DFT results

| Formula | Space group | Case | Functional | Remark | Result | experimental value |
|---|---|---|---|---|---|---|
| Ca2Co2N3 | C2/m | - | PBEsol | - | lattice parameter a 9.872 Å; lattice parameter b 3.313 Å; lattice parameter c 5.469 Å; density ρ 4.673 g cm⁻³; average distance from each atom to its closest neighbor 2.008 Å; angle β between the conventional lattice vectors a and c 107.5 degrees | - |
| triclinic C6Al2Cl10N2S4 | P-1 | at 0.5 GPa | r2SCAN+D3(BJ) | - | lattice parameter a 6.883 Å; lattice parameter b 7.088 Å; lattice parameter c 11.35 Å; density ρ 2.089 g cm⁻³; average distance from each atom to its closest neighbor 1.761 Å; minimum first-shell distance around N 1.339 Å | C6Al2Cl10N2S4 (P-1): a = 7.202, b = 7.229, c = 11.284 Å (293 K, X-ray diffraction, on the paper's own axes) |
| TiP-type MoC | - | at 12 GPa | r2SCAN | - | lattice parameter a 2.878 Å; lattice parameter c 11.25 Å; density ρ 8.882 g cm⁻³; average distance from each atom to its closest neighbor 2.171 Å; minimum first-shell distance around C 2.164 Å; longest C bond length in the first coordination shell 2.190 Å | MoC (hexagonal) at ambient pressure: density = 9.06 g/cm³; MoC (γ', TiP type, P63/mmc) at ambient pressure: a = 2.932, c = 10.97 Å (probably stabilised by oxygen or other impurities) |
| cubic Nb6CoRh | Pm-3 | - | r2SCAN | - | lattice parameter a 5.103 Å; density ρ 8.990 g cm⁻³; average distance from each atom to its closest neighbor 2.614 Å | - |
| monoclinic Mo5Ge3 | C2/c | Re at the Mo position (Re_Mo) (6-fold site), 1 in 20 | r2SCAN | - | lattice parameter a 11.01 Å; lattice parameter b 9.835 Å; lattice parameter c 4.964 Å; ⟨dNN⟩ (dopant site, 6-fold coordination) 2.587 Å; ΔV/V (per-atom volumes) -0.159 % | - |
| hexagonal close-packed Re | - | - | PBEsol | - | lattice parameter a 2.750 Å; lattice parameter c 4.443 Å | a = 2.76, c = 4.458 Å (hexagonal) |
| hexagonal Ti4C2SbP | P-6m2 | Ge at the Sb position (Ge_Sb), 1 in 4 | r2SCAN | - | lattice parameter a 3.187 Å; lattice parameter c 12.31 Å; ⟨dNN⟩ (dopant site, 12-fold coordination) 3.015 Å; ΔV/V (per-atom volumes) -1.444 % | - |
| orthorhombic Ca2Rh2Zn | Immm | - | r2SCAN | - | lattice parameter a 4.080 Å; lattice parameter b 5.673 Å; lattice parameter c 8.658 Å; density ρ 5.823 g cm⁻³; average distance from each atom to its closest neighbor 2.710 Å | - |
| orthorhombic Ta3Ru4Cu | Pmmm | -1% uniaxial strain along [001] | r2SCAN | - | lattice parameter a 3.250 Å; lattice parameter b 4.320 Å; lattice parameter c 8.560 Å; density ρ 13.96 g cm⁻³; average distance from each atom to its closest neighbor 2.625 Å; minimum first-shell distance around Ta 2.547 Å | - |
| orthorhombic La3LuCo4Sn2 | Amm2 | at 1.5 GPa | PBEsol | - | lattice parameter a 3.946 Å; lattice parameter b 9.948 Å; lattice parameter c 10.12 Å; density ρ 8.898 g cm⁻³; average distance from each atom to its closest neighbor 2.594 Å; minimum first-shell distance around Sn 2.736 Å | - |
| tetragonal BaCaMnO4 | I4mm | +1% uniaxial strain along [001] | HSE06 | - | lattice parameter a 3.791 Å; lattice parameter c 12.95 Å; density ρ 5.288 g cm⁻³; average distance from each atom to its closest neighbor 2.076 Å; minimum first-shell distance around Ca 2.437 Å; longest Ca bond length in the first coordination shell 2.945 Å | - |
| cubic KSrRhH6 | F-43m | Ir at the Rh position (Ir_Rh), 1 in 8 | r2SCAN | - | lattice parameter a 7.733 Å; ⟨dNN⟩ (dopant site, 6-fold coordination) 1.675 Å; ΔV/V (per-atom volumes) 0.048 % | - |
| cubic CaHfPb2O6 | F-43m | - | HSE06 | - | lattice parameter a 8.281 Å; density ρ 8.526 g cm⁻³; average distance from each atom to its closest neighbor 2.221 Å | - |
| triclinic Zr4C2O | P-1 | N at the C position (N_C), 1 in 10 | r2SCAN | - | lattice parameter a 3.269 Å; lattice parameter b 5.683 Å; lattice parameter c 6.345 Å; ⟨dNN⟩ (dopant site, 6-fold coordination) 2.283 Å; ΔV/V (per-atom volumes) -0.582 % | - |
| hexagonal NbS | P-6m2 | - | r2SCAN | - | lattice parameter a 3.298 Å; lattice parameter c 3.313 Å; density ρ 6.649 g cm⁻³; average distance from each atom to its closest neighbor 2.524 Å | a = 3.32, c = 3.23 Å (WC type, S-poor, in equilibrium with Nb, X-ray powder diffraction) |
| orthorhombic Mn3PtNi4 | Cmmm | Ag at the Pt position (Ag_Pt), 1 in 4 | r2SCAN | - | lattice parameter a 5.493 Å; lattice parameter b 10.96 Å; lattice parameter c 3.315 Å; ⟨dNN⟩ (dopant site, 12-fold coordination) 2.651 Å; ΔV/V (per-atom volumes) 0.382 % | - |
| Ba3NiO4 | R-3c | +1% uniaxial strain along [0001] | r2SCAN | - | lattice parameter a 7.808 Å; lattice parameter c 16.84 Å; density ρ 5.993 g cm⁻³; average distance from each atom to its closest neighbor 2.277 Å; minimum first-shell distance around Ba 2.735 Å; longest Ba bond length in the first coordination shell 2.898 Å | - |
| orthorhombic Nb2PdSi2 | Immm | +1.5% uniaxial strain along [100] | r2SCAN | - | lattice parameter a 3.826 Å; lattice parameter b 5.195 Å; lattice parameter c 7.694 Å; density ρ 7.566 g cm⁻³; average distance from each atom to its closest neighbor 2.498 Å; minimum first-shell distance around Nb 2.710 Å | - |
| triclinic C5H6N2O5 | P-1 | -1.2% biaxial strain in the (001) plane | r2SCAN+D3(BJ) | - | lattice parameter a 5.727 Å; lattice parameter b 6.544 Å; lattice parameter c 9.513 Å; density ρ 1.819 g cm⁻³; average distance from each atom to its closest neighbor 1.112 Å; minimum first-shell distance around C 1.078 Å | C5H6N2O5 (P-1): a = 5.899, b = 6.929, c = 9.592 Å (single crystal, 298 K, single-crystal X-ray diffraction, on the paper's own axes) |
| Cu3Au-type MnNi3 | - | Ge at the Ni position (Ge_Ni), 1 in 24 | r2SCAN | - | lattice parameter a 3.559 Å; ⟨dNN⟩ (dopant site, 12-fold coordination) 2.542 Å; ΔV/V (per-atom volumes) 0.956 % | - |
| orthorhombic Ba2In2Se5 | Pbca | - | vdW-DF-cx | - | lattice parameter a 12.200 Å; lattice parameter b 13.579 Å; lattice parameter c 13.074 Å | a = 12.225, b = 13.657, c = 13.182 Å (diffraction, on the paper's own axes) |
| cubic Hf2CuGa | Fm-3m | Co at the Cu position (Co_Cu), 25% Co | r2SCAN | doubtful: the run may have ended in a false, metastable or unconverged electronic or spin state | lattice parameter a 6.518 Å; ⟨dNN⟩ (dopant site, 8-fold coordination) 2.778 Å; ΔV/V (per-atom volumes) 0.050 % | - |
| LaNiO3 | Imma | - | r2SCAN | - | lattice parameter a 5.380 Å; lattice parameter b 7.571 Å; lattice parameter c 5.462 Å; density ρ 7.333 g cm⁻³; average distance from each atom to its closest neighbor 2.026 Å | LaNiO3 (rhombohedral, R-3c): density = 7.219 g/cm³ |
| monoclinic Co4Pt5Ni | P2/m | - | PBEsol | - | lattice parameter a 4.513 Å; lattice parameter b 2.658 Å; lattice parameter c 10.82 Å; density ρ 16.34 g cm⁻³; average distance from each atom to its closest neighbor 2.596 Å; angle β between the conventional lattice vectors a and c 96.19 degrees | - |